DFT results

Pt4Ag5 (I4/mmm); DFT-PBEsol; formation energy: 0.0 eV per atom
HoOsB2 (Pnma, #62); DFT (r2SCAN); formation energy: -0.7 eV per atom
pyrochlore lanthanum zirconium oxide; hybrid DFT (HSE06); formation energy: -3.7 eV per atom [experiment: formation enthalpy = -4102 kJ/mol (powder, 298 K, high-temperature oxide melt drop solution calorimetry)]
Cs2Pd(NO2)2Cl2 (P-1, #2); DFT (r2SCAN); formation energy: -1.0 eV per atom
YAlGe (P-6m2); DFT (r2SCAN); formation energy: -0.7 eV per atom
stibiocolumbite (NbSbO4); hybrid DFT (HSE06); formation energy: -2.2 eV per atom
LuSc3B8 (P6/mmm, #191); DFT (r2SCAN); formation energy: -0.9 eV per atom
Hg3In2Se6 (C2, #5); r²SCAN+rVV10; formation energy: -0.5 eV per atom
Ga4AsPSb2 (C2/m, #12), superlattice period 1 + 1; MACE-MPA-0 (machine-learned potential); formation energy: 0.0 eV per atom
Mg4Hg3S6Se (R3m, #160); SCAN (remark: doubtful: it includes the strain energy of another functional's geometry); formation energy: -1.0 eV per atom
ZnHg4Se4Te (I-4m2, #119); DFT (r2SCAN); formation energy: -0.3 eV per atom
Pb16HgZr15O48 (R3, #146); hybrid DFT (HSE06); formation energy: -2.4 eV per atom